Simulation summary

Compound & Space group & Theory & Shear modulus μ [GPa] & E-modulus [GPa] & Poisson's ratio ν & ρ [g/cm³] & Bulk modulus B [GPa] & Universal anisotropy factor AU & experimental value \\
\hline
orthorhombic Ga₂Se₃ & - & r2SCAN+rVV10 & 23.5 & 58.4 & 0.24 & 5.07 & 37.1 & 1.3 & Ga2Se3 (Cc): bulk modulus 51 GPa (powder, high-pressure X-ray diffraction); Ga2Se3 (F-43m): Young's modulus 60.5 GPa (Berkovich nanoindentation) \\
Al₅Pt₃Sc₂ & Cmc2₁ & r2SCAN meta-GGA & 46.6 & 125 & 0.34 & 7.97 & 131 & 0.51 & - \\